First-principles data

GeSi3 [Fmm2] | SCAN | V/N: 21.8 Å³ per atom
body-centered cubic tellurium(VI) fluoride | hybrid DFT (HSE06) | theoretical band gap: 7.39 eV
FeVO3 [R3c] | PBE+U | density ρ: 4.91 g/cm³
K$_{2}$SiP$_{2}$ [Ibam, #72] | r²SCAN+rVV10 | net magnetization: 0.00 Bohr magnetons per atom
MgO [Fm-3m], -1.2% biaxial strain in the (001) plane | r²SCAN+D3(BJ) | V/N: 8.9 Å³ per atom [observed: unstrained MgO (Fm-3m): volume = 9.34 Å³/atom (diffraction)]
LuNi2RhB2 [Imma] | DFT (r2SCAN) | density ρ: 10.32 g/cm³ | decomposition energy ΔE$_{d}$ (compound minus competing phases): -25 meV per atom | cohesive energy: 5.90 eV per atom | DOS at the Fermi level: 0.31 per eV per atom
In3BP4 [P-43m] | DFT (LDA) (remark: doubtful) | hole conductivity effective mass (directional harmonic mean): 0.465 m0
Ba2BeGe3 [P6/mmm] | r²SCAN+rVV10 | density ρ: 5.46 g/cm³ | decomposition energy ΔE$_{d}$ (compound minus competing phases): 19 meV per atom | cohesive energy: 3.97 eV per atom | DOS at the Fermi level: 0.28 per eV per atom
beta-ThNa₂F₆ | r²SCAN+rVV10 | density ρ: 5.66 g/cm³ | decomposition energy ΔE$_{d}$ (compound minus competing phases): -36 meV per atom | cohesive energy: 5.42 eV per atom
SiClF2 [P21/c] | hybrid DFT (HSE06) | theoretical direct band gap: 2.92 eV
Ca$_{4}$YO(BO$_{3}$)$_{3}$ (calcium yttrium oxoborate) [Cm, #8] | DD-r²SCANH with spin-orbit coupling | DD-r²SCANH direct–fundamental gap difference E$_{g}$,dir − E$_{g}$: 0.00 eV
CsRbBr$_{5}$Cl [Pmn2$_{1}$, #31], without spin polarization | r²SCAN+rVV10 | density ρ: 3.90 g/cm³ | cohesive energy: 2.44 eV per atom
PbYCuSe$_{3}$ [Cmcm, #63] | DFT (r2SCAN) | formation energy: -1.19 eV per atom
rock-salt magnesium monosulfide(001) slab, 7.8 Å thick film | HSE06@PBE | theoretical band gap: 3.81 eV
stishovite (SiO2) [P42/mnm], at 2 GPa | DFT (PBEsol) | m$_{e}$*: 0.44 m0 [observed: SiO2 (amorphous): electron mass = 0.5 m_e (film, tunnelling effective mass, thermally grown thin oxide, Fowler-Nordheim tunnelling)]
SrPtAs [P$\bar{6}$m2, #187] | DFT (r2SCAN) | density ρ: 8.37 g/cm³ | decomposition energy ΔE$_{d}$ (compound minus competing phases): 7 meV per atom | cohesive energy: 4.61 eV per atom | DOS at the Fermi level: 0.48 per eV per atom
MnP$_{2}$SnS$_{6}$ [C2, #5], sheet, 1-layer | DFT (LDA) | theoretical band gap: 0.94 eV
(C2H3N)(CNI) [R3m] | hybrid DFT (HSE06) | theoretical band gap: 6.06 eV
Hf$_{2}$ZrS$_{2}$Se$_{4}$, sheet, +0.75% in-plane uniaxial strain perpendicular to the shortest lattice vector | DFT (PBEsol) | lowest optical-branch frequency at the BZ center (negative for an imaginary mode): 50.25 cm⁻¹
ordered Sc$_{0.5}$In$_{0.5}$N [P4/mmm, #123] | rev-vdW-DF2 | theoretical band gap: 0.51 eV
anti-rutile dititanium nitride | DFT (PBEsol) | density of electronic states g(E) within roughly 0.2 eV on either side of the Fermi level: 0.484 states/eV per atom
HfGe2O6 [R3] | the Bethe-Salpeter equation (on r²SCAN's bands) | E$_{b}$^BSE (lowest singlet exciton): 0.886 eV | energy separation from S$_{1}$ to the first bright excitonic state: 0.000 meV | first bright exciton's total oscillator strength: 0.53 per nm³ | singlet–triplet exchange splitting of the lowest exciton: 105.3 meV
ScGaAl$_{2}$N$_{4}$ [R3m, #160] | DFT (PBEsol) (remark: without LO-TO splitting) | maximum zone-center phonon frequency (no LO-TO splitting): 750 cm⁻¹
InAl2As2Sb [I-4m2] | DFT (PBEsol) | V/N: 26.7 Å³ per atom